melt-quenched amorphous In₀.₇₂Zn₀.₁₇Al₀.₁₁Ox by r2SCAN+rVV10 (remark: a learned potential made the glass) → average Born dynamical charge of aluminum 2.81 e, average Born dynamical charge of indium 3.23 e, average Born dynamical charge of oxygen -2.11 e, average Born dynamical charge of zinc 2.12 e
CaGa2O4 (Ama2), electrons by HSE06+SOC → Seebeck coefficient α for a doping density of 1e+18/cm³ at 600 K -460 μV/K, Seebeck coefficient α for a doping density of 1e+19/cm³ at 600 K -266 μV/K, Seebeck coefficient α for a doping density of 1e+20/cm³ at 600 K -101 μV/K
Sc₃Si (Pm3̄m, No. 221) by mBEEF → density of states within about 0.2 eV of the Fermi energy 1.760 states/eV per atom, average Fermi velocity 2.241 10⁵ m/s
hexagonal CuS by r2SCAN+SOC (remark: The undoped crystal's own electrons and holes change the coefficient by 10 μV/K or more up to 10²¹ per cm³ at 300 K, up to 10²¹ at 600 K and up to 10²¹ at 900 K, and the second set's often at heavier doping and lower temperature too. Those values hang on the overlap, and on giving electrons and holes the same relaxation time. r2SCAN can close a real gap. HSE06 gives these bands no gap) → undoped a-axis Seebeck coefficient at room temperature 8 μV/K, undoped a-axis Seebeck coefficient at 600 K 16 μV/K, undoped a-axis Seebeck coefficient at 900 K 24 μV/K, Seebeck tensor component Scc at 600 K without doping 17 μV/K, Seebeck tensor component Scc at 900 K without doping 28 μV/K
Tl₃YSc₂Te₆ (C2/m, No. 12) by r2SCAN+rVV10 → energy spacing of the two uppermost valence bands 0.92 eV
hexagonal WN (P6̄m2, No. 187) by r2SCAN → bulk elastic modulus 402 GPa [measured: bulk modulus = 383 GPa]
Mg2Pd3Cu2 (C2/m) by r2SCAN → σ_abs/V for a small spherical nanoparticle in water at λ = 400–700 nm 25 μm²/μm³, σ_abs/V for a small spherical nanoparticle in water at λ = 700–1350 nm 5.2 μm²/μm³
pyrite-type CuSe₂ by r2SCAN → reflectance trough wavelength 700 nm, reflectivity at the dip wavelength 16 %
Ca₄AsTe₂Cl (I4/mmm, No. 139) by r2SCAN (remark: doubtful) → me* 0.38 m_e
ordered Ca₂SnTe₀.₅Se₂.₅ (C2/m, No. 12) by PBEsol (remark: without LO-TO splitting) → ω_max(Γ) 241 cm-1
Rh₂P (110) (Fm3̄m, No. 225), outermost layer Rh₂P, subsurface Rh₂P by r2SCAN → surface formation energy 1.85 J m⁻²
Cs₂TlPu₃O₁₂ (C2/m, No. 12) by r2SCAN → energy above the hull (EAH) 35 meV/atom, cohesive energy (E_coh) 4.91 eV atom⁻¹, D_calc 7.17 g/cc, ΔHf (incl. SOC) -2.353 eV atom⁻¹
cubic TaN(100)/cubic ScN(100) junction, fit 2 by r2SCAN+rVV10 → d_min (film–substrate) 2.16 Å, interfacial dipole energy -0.336 eV
BaCu₂Sn (R3̄m, No. 166) by r2SCAN → ε″ (interband, 0.5 eV) 28, ε″ (interband, 0.75 eV) 19, ε″ (interband, 1 eV) 17, ε″ (interband, 1.25 eV) 17, ε″ (interband, 1.5 eV) 13, ε″ (interband, 2 eV) 14
Cu₂HgSiSTeSe₂ (Cm, No. 8) by HSE06 → calculated band gap Eg 1.03 eV
HgMn₃Te₄ (P4̄m2, No. 115) by HSE06 → calculated band gap Eg 2.18 eV